First-principles data

Compound  Space group  Case  Functional  Remark  Result  experimental value
monoclinic SrAgNpTe₃  P2₁/m  -  r2SCAN+rVV10  -  average Bader volume of Ag 21.4 Å^3; average Bader volume of Sr 20.8 Å^3; average Bader volume of Np 23.3 Å^3; average Bader volume of Te 43.3 Å^3  -
rhombohedral In₂Ta₂NbSe₆  R32  -  r2SCAN  -  spectral extent of optical hyperbolicity 0.25 eV; mean interband ε″ (800–2500 nm) 3.8  -
C24H24BN  I-42m  -  r2SCAN+rVV10  -  in-plane (ab) electron effective mass 3.4 mₑ; electron effective mass along the c axis 2.8 mₑ  -
hexagonal Ti₂NbCu₆  P6/mmm  -  PBEsol  without LO-TO splitting  top zone-centre optical mode 271 cm^-1  -
LiNbO3-type magnesium metastannate  -  vanadium dopant on a Sn site  r2SCAN with HSE06 band edges  -  (+/0) thermodynamic transition level above the valence band edge 2.88 eV; donor ionization energy (+/0) 1.26 eV; acceptor ionization energy (0/-) 3.71 eV  -
tetragonal lanthanum arsenate  I4₁/amd  (001) biaxial strain, ε_∥ = -3%, ε_⊥ = 0  HSE06  -  average nearest-neighbour interatomic distance 1.794 Å; shortest La nearest-neighbour distance 2.365 Å; longest La–X distance (X = first-shell neighbor) 2.560 Å  -
Li3LaSe3  R-3  -  r2SCAN  -  lithium electric field gradient (V_zz) -0.029 ×10²¹ V/m²; quadrupole asymmetry parameter for lithium 0.17; modulus of the lithium nuclear quadrupole coupling e²Qq/h 0.028 MHz; max. NQR freq. (Li) 0.014 MHz; lanthanum electric field gradient (V_zz) -2.76 ×10²¹ V/m²; quadrupole asymmetry parameter for lanthanum 0.00  -
tetragonal CoPd₃  P4/mmm  +1% equibiaxial strain in (001)  PBEsol+SOC  -  DOS within ~0.2 eV of E_F 1.098 states/eV per atom; maximum atom-resolved spin moment 2.028 Bohr magnetons; magnitude of the largest atomic orbital magnetic moment 0.102 Bohr magnetons  unstrained CoPd3 (alloy, Fm-3m): ordered moment 2 μB (for Co, neutron diffuse scattering)
rhombohedral Zr₃Al₄C₆  R-3m  -  r2SCAN  -  highest phonon energy ħω_max 100 meV  -
orthorhombic Fr₂AgF₄  Cmce  -  r2SCAN  -  absolute difference between majority- and minority-spin VBM energies 0.53 eV; opposite-spin conduction band edge above the CBM 2.99 eV  -
ullmannite-type PdSbS  P2₁3  -  r2SCAN+rVV10  -  compression modulus 101 GPa  -
monoclinic Cu₂CdGeSeS₃  Cm  -  HSE06 + spin-orbit coupling  -  undoped electrical conductivity over relaxation time along the best-conducting direction at 900 K 0.0012 ×10¹⁸ per Ω m s; σ/τ (no doping, second principal direction, T = 900 K) 0.0011 ×10¹⁸ per Ω m s; undoped electrical conductivity over relaxation time along the third principal axis at 900 K 0.0010 ×10¹⁸ per Ω m s  -